With r2SCAN, we obtain for Sr2AgPuO6 (space group C2/m) a sizes of spin moments (with spin-orbit coupling, Pu) of 1.12 μB.
Calculations on BeCd2ZnTe4 (space group R3m) with HSE06 yield a calculated smallest direct gap of 1.893 eV.
Calculations on MnSb2O6 (space group P42/mnm) with PET-OMat-S (machine-learned potential) (remark: not the ground state) yield a volume of 12.2 Å³/atom. Measurements on MnSb2O6 (P321) find a volume of 11.73 Å³/atom (diffraction).
With r²SCAN+rVV10, we obtain for cadmium germanium phosphide chalcopyrite a shear modulus of 39 GPa and a Young's modulus of 99 GPa.
Calculations on triclinic potassium dimolybdate (K2Mo2O7) (space group P-1, no. 2) with r²SCAN+D4 yield a static dielectric constant of 10.4. In experiments on it, the static permittivity is 7.5 (ceramic, microwave, conventionally sintered).
With r²SCAN+D3(BJ), we obtain for Au substituting for Se (site 2 of 2) in SeO2 (space group Pmc21) (1 in 8) a substitution energy of 3.82 eV.
With r2SCAN, we obtain for orthorhombic Sc3InS (scandium indium sulfide) (space group Pnma, no. 62) a shear modulus of 49 GPa.
Calculations on α-krypton difluoride with r²SCAN+rVV10 shifted to the HSE06 gap yield a refractive index at long wavelengths of 1.75, an electronic permittivity of 3.07, a refractive index at 589 nm of 1.79, a birefringence at long wavelengths of 0.897, a birefringence at 589 nm of 0.977 and an onset of direct absorption at 1 per μm of 5.49 eV.